formula  space group  system  functional  remark  result  experimental value
Sr2InTaO6  P21/c  Ta vacancy  DD-RSH-CAM  -  charge-state transition level (0/-1) referenced to the VBM 2.69 eV; charge-state transition level (0/-1) under the CBM 4.55 eV; charge-state transition level (-1/-5) referenced to the VBM 3.35 eV; charge-state transition level (-1/-5) under the CBM 3.90 eV  -
Bi6WO12  No. 148  -  r2SCAN+rVV10  -  root-mean-square displacement of Bi along one axis at 298 K 0.083 Å; root-mean-square displacement of W along one axis at 298 K 0.072 Å; root-mean-square displacement of O along one axis at 298 K 0.109 Å  -
non-crystalline W25O75  -  substitutional tantalum impurity at the tungsten site (TaW)  HSE  this method failed its lab check; a learned potential made the glass  standard deviation of the thermodynamic transition level ε(0/-1) with respect to the VBM, over sites 0.27 eV  -
FeGa2Se2S2  No. 5  -  r²SCAN  -  E(VB) − E(VB−1) in the spin channel of the valence-band maximum 0.87 eV  -
InP  -  K_i migration, charge state +1  HSE  -  migration barrier in all three dimensions 1.28 eV  -
ZnAg2SnTe4  I-42m  -  MACE-MPA-0 (machine-learned potential)  -  lowest zone-center optical phonon frequency (negative if imaginary) 33.95 cm⁻¹  -
Dy2SiAt2  No. 166  -  r2SCAN+rVV10  4f levels left out  calculated direct gap E_g^dir 0.58 eV  -
Rb3Er(PO4)2  No. 164  hole carriers  r2SCAN with spin–orbit coupling  The holes are so heavy that they may hop rather than move in bands, which the calculation assumes  Seebeck coefficient (1e+18 cm⁻³ doping, 600 K) 840 μV/K; Seebeck coefficient (1e+19 cm⁻³ doping, 600 K) 642 μV/K; Seebeck coefficient (1e+20 cm⁻³ doping, 600 K) 443 μV/K; Seebeck coefficient (1e+21 cm⁻³ doping, 600 K) 244 μV/K  -
rhombohedral Sb2Te3  R-3m  -  revPBE+D3  -  E_f -0.12 eV/atom  formation enthalpy -59.05 kJ/mol (powder, 298 K, EMF with glycerol electrolyte)
HfMo  No. 227  -  r²SCAN  without LO-TO splitting  maximum zone-center phonon frequency (no LO-TO splitting) 182 cm⁻¹  -
rock-salt PbTe  -  substitutional bismuth impurity at the lead site (BiPb), in the growth regime where the defect forms most readily  r2SCAN+rVV10 with HSE06 band edges  further charges may be stable  formation energy for E_F in the middle of the band gap 0.11 eV  -
MoNiCu(11-20) surface  No. 187  d_slab = 6.1 Å  EAM (force field)  -  surface energy per unit area 1.64 J/m^2  -
RbAgS3(001) surface  No. 15  d_slab = 7.0 Å  HSE  -  calculated E_g^dir 2.779 eV  -
ordered InP0.5Sb0.5(110) surface  No. 122  d_slab = 4.4 Å  HSE  -  average distance from each atom to its closest neighbor 2.571 Å; distance between the top and bottom atomic planes of the slab 3.185 Å; minimum interatomic distance 2.492 Å  -
Ag2O3  No. 43  substitutional chromium impurity at the silver site (CrAg), 1 in every 12 substituted  r²SCAN  -  a 10.54 Å; lattice parameter c 3.625 Å; volume change per atom -0.669 %  -
La2OS2  No. 72  -  DD-r2SCANH  -  calculated band gap 2.38 eV  -
MgPd2Bi  No. 123  -  r²SCAN  -  electronic density of states N(E_F) with SO coupling 0.40 per eV per atom  -
BaPd2Al  No. 194  -  r²SCAN  -  size of the Pd NMR quadrupolar coupling C_Q 121 MHz; position of the highest-frequency peak in the palladium NQR spectrum 36.4 MHz; EFG V_zz (Al) 3.24 ×10²¹ V/m²; electric field gradient asymmetry η at the aluminum nucleus 0.00; size of the Al NMR quadrupolar coupling C_Q 11.5 MHz; position of the highest-frequency peak in the aluminum NQR spectrum 3.44 MHz  -
TlPuSn2Br8  No. 10  -  r2SCAN+rVV10  -  Pu–Br nearest-neighbor distance 2.87 Å; Sn–Br nearest-neighbor distance 2.88 Å; Tl–Br nearest-neighbor distance 3.21 Å  -
NbTiSi4  C2/m  -  r²SCAN  -  crystal density 4.899 g/cm³; average distance from each atom to its closest neighbor 2.638 Å; a 8.859 Å; cell length b 3.367 Å; lattice parameter c 6.130 Å; β (conventional cell) 110.2 deg  -
Y2MnAl3  P63/mmc  -  r²SCAN  -  net magnetic moment μ 0.60 Bohr magnetons per atom  -
interface between Pt(001) and Sr-terminated SrHfO3(101) (orthorhombic perovskite structure)  -  -  r2SCAN+rVV10  -  interlayer distance at the interface 2.41 Å  -
K2Cd2OSe2  C2/m  -  r2SCAN+rVV10  -  isochoric specific heat capacity (298 K) 0.347 J g⁻¹ K⁻¹  -
FeGe(OH)6  No. 1  -  HSEsol  in the model cell's axes, which needn't be the real crystal's  C11 181 GPa; C12 43.4 GPa; C13 46.0 GPa; C33 198 GPa; C44 43.8 GPa; C66 48.9 GPa  -